AgAl$_{3}$P$_{2}$Te$_{2}$ (P-4m2), fixed AgAl$_{3}$As$_{2}$Te$_{2}$ cell
functional: HSE06 hybrid DFT
computed direct band gap: 1.649 eV

Cs$_{5}$AgBr$_{4}$ (I4/mmm)
functional: r2SCAN+rVV10
computed min. direct gap: 1.71 eV

C13H14ClN3O2 (P21)
functional: r2SCAN+rVV10
mean Bader charge on carbon atoms: 0.15 e
mean Bader charge on hydrogen atoms: 0.08 e
mean Bader charge on oxygen atoms: -1.18 e
mean Bader charge on nitrogen atoms: -0.17 e
mean Bader charge on chlorine atoms: -0.25 e

Sr$_{4}$Pd$_{4}$Al (P4$_{2}$/n)
functional: r2SCAN meta-GGA
main component V$_{zz}$ of the EFG tensor at Sr: -6.66 ×10²¹ V/m²
strontium electric field gradient (EFG) asymmetry parameter: 0.28
magnitude of the Sr quadrupole coupling constant: 49.1 MHz
highest Sr NQR frequency: 8.14 MHz
main component V$_{zz}$ of the EFG tensor at Pd: -6.73 ×10²¹ V/m²
palladium electric field gradient (EFG) asymmetry parameter: 0.70

Ga7P4As3 (R3m)
functional: r2SCAN meta-GGA
softest optical mode frequency at q = 0 (negative if unstable): 41.20 cm⁻¹
one-third of the trace of the high-frequency dielectric tensor: 10.19
directionally averaged long-wavelength refractive index: 3.193

Eu$_{3}$In$_{2}$P$_{4}$ (Pnnm)
functional: r2SCAN+rVV10
Fermi-level DOS projected onto Eu 5d orbitals (per eV per Eu atom): 0.077
Fermi-level DOS projected onto Eu 4f orbitals (per eV per Eu atom): 0.23
Fermi-level DOS projected onto In 5s orbitals (per eV per In atom): 0.026
Fermi-level DOS projected onto In 5p orbitals (per eV per In atom): 0.019
Fermi-level DOS projected onto P 3p orbitals (per eV per P atom): 0.046

Rb2AgSb (Cmcm), 121Sb Mössbauer spectrum
functional: r2SCAN+rVV10
chemical isomer shift of antimony with respect to InSb: 1.08 mm/s
quadrupole coupling eQV_zz at the Sb site: 4.03 mm/s
main component V$_{zz}$ of the EFG tensor at Sb: -9.20 ×10²¹ V/m²
antimony electric field gradient (EFG) asymmetry parameter: 0.71

antifluorite Na$_{2}$Se, Li$_{\mathrm{i}}$, growth conditions most conducive to defect formation
functional: r2SCAN+rVV10 with HSE06 band edges
midgap formation energy: -0.21 eV

TlAgTeO3 (Iba2)
functional: r2SCAN+rVV10
shear modulus: 11.9 GPa
elastic modulus: 31.8 GPa
Poisson ratio: 0.34
crystallographic density D$_{x}$: 7.78 g/cm3
K: 32.0 GPa
universal anisotropy index A^U: 0.52

Ag$_{3}$InGeO$_{5}$ (P2$_{1}$/m)
functional: r2SCAN+rVV10
crystallographic density D$_{x}$: 7.46 g/cm3
energy above the lowest-energy combination of other phases: 21 meV/atom
E$_{coh}$: 4.15 eV atom⁻¹

MgAg$_{2}$SnTe$_{4}$ (I-4)
functional: HISS
computed VBM–CBM gap: 1.37 eV

amorphous Ge37In12Te51
functional: r2SCAN with HSE06's shift
remark: a learned potential made the glass; this method failed a lab check: Tauc gap, between like materials
computed optical gap E$_{opt}$ from Tauc extrapolation: 0.284 eV

ordered Mg$_{0.75}$Cd$_{0.25}$Te (P-43m), F$_{\mathrm{Te}}$
functional: r2SCAN+rVV10 with HSE06 band edges
emission FWHM at room temperature for hole capture in charge state -1: 0.44 eV

Cd2Ge2AsP3 (C2), (11-1) surface, ending in P over CdGe, from the bulk band edges
functional: r2SCAN meta-GGA
surface electron affinity (EA): 4.24 eV

InP/In$_{0.6875}$Ga$_{0.3125}$As$_{0.3125}$P$_{0.6875}$ heterostructure on InP(001)
functional: HSE06 + SOC
conduction band offset of In$_{0.6875}$Ga$_{0.3125}$As$_{0.3125}$P$_{0.6875}$ with respect to InP: -0.077 eV
valence band offset of InP with respect to In$_{0.6875}$Ga$_{0.3125}$As$_{0.3125}$P$_{0.6875}$: -0.221 eV
computed energy gap of InP: 1.384 eV
computed energy gap of In$_{0.6875}$Ga$_{0.3125}$As$_{0.3125}$P$_{0.6875}$: 1.086 eV

Ba$_{6}$Ge$_{2}$NF (P2$_{1}$/c)
functional: r2SCAN+rVV10
E$_{f}$: -1.24 eV atom⁻¹

K3OCl (Pnma)
functional: r2SCAN+rVV10
C11: 37.0 GPa
C12: 15.6 GPa
C13: 20.6 GPa
C22: 42.1 GPa
C23: 20.0 GPa
C33: 31.0 GPa

Sr$_{2}$InSn$_{2}$ (C2/m)
functional: r2SCAN meta-GGA
DOS at E$_{F}$ with SOC: 0.26 per eV per atom

Zr2Ni3 (Cmce)
functional: r2SCAN+rVV10
average volume per atom: 15.0 Å^3/atom

WCr4Ga (F-43m)
functional: r2SCAN meta-GGA
perceptual lightness L*: 82
CIELAB a*: -1
b* coordinate in CIELAB colour space: -1
chroma (C*$_{ab}$): 2

luzonite-type Ga$_{0.75}$Al$_{0.25}$As, Mg$_{\mathrm{Al}}$
functional: r2SCAN with HSE06 band edges
transition level ε(0/-1) measured from the VBM: 0.04 eV
transition level ε(0/-1) measured down from the CBM: 1.62 eV

NaGe$_{3}$P$_{3}$ (Pmc2$_{1}$)
functional: DD-r2SCANH with spin-orbit coupling
computed VBM–CBM gap: 1.94 eV
measured: optical gap = 2.06 eV (at an unstated temperature, by diffuse reflectance)

sarcopside Fe$_{3}$(PO$_{4}$)$_{2}$ (P2$_{1}$/c)
functional: r2SCAN+U
C11: 180 GPa
C12: 61.2 GPa
C13: 74.0 GPa
C22: 185 GPa
C23: 72.9 GPa
C33: 136 GPa

Pt$_{2}$As (P2$_{1}$/m)
functional: the learned potential PET-MAD, at its own relaxed structure and not DFT's
volume after relaxation with a machine learning potential: 18.85 Å^3/atom
formation energy ΔE$_{f}$ with structures relaxed and evaluated by a machine-learned interatomic potential: -0.212 eV atom⁻¹
energy relative to competing phases from a machine-learning potential at its own optimized geometries: 111 meV/atom

CaMg$_{5}$Se$_{6}$ (C2/m), pressure: 8 GPa
functional: DFT (PBEsol)
softest optical mode frequency at q = 0 (negative if unstable): 104.6 cm⁻¹
one-third of the trace of the high-frequency dielectric tensor: 6.635
directionally averaged long-wavelength refractive index: 2.576

Ag$_{7}$Si (Fm-3m)
functional: vdW-DF-cx
mean density of states in a window of roughly ±0.2 eV centred on E$_{F}$: 0.244 states/eV per atom

Mg5VO6 (R-3m)
functional: HSE06 hybrid DFT
computed min. direct gap: 3.33 eV

C6H14O2S2 (P-1)
functional: HSE06 hybrid DFT
computed min. direct gap: 5.73 eV
computed SOC-corrected band gap: 5.63 eV

Rb3NaAg2Sb2 (Pm)
functional: r2SCAN+rVV10 shifted to the HSE06 gap
n at 589 nm along the indicatrix axis 36° from the crystallographic c axis: 2.95
refractive index at 589 nm in a direction 49° from the a axis: 3.92
n (E ∥ b, λ = 589 nm): 4.18

Sr2IrAu3Ge4 (P-4m2)
functional: r2SCAN meta-GGA
bulk resistivity times mean free path along the axis where the product is largest: 50.6 ×10⁻¹⁶ Ω m²

moganite (SiO$_{2}$) (C2/c), conduction electrons
functional: HSE06 + SOC
thermopower S with 1e+18 carriers/cm³ at room temperature: -403 uV/K
thermopower S with 1e+19 carriers/cm³ at room temperature: -212 uV/K
thermopower S with 1e+20 carriers/cm³ at room temperature: -69 uV/K

InZrSe$_{2}$ (C2/m)
functional: r2SCAN+rVV10
volume-normalised absorption cross-section of a small spherical particle in water over 400–700 nm: 19 μm²/μm³
volume-normalised absorption cross-section of a small spherical particle in water over 700–1350 nm: 10 μm²/μm³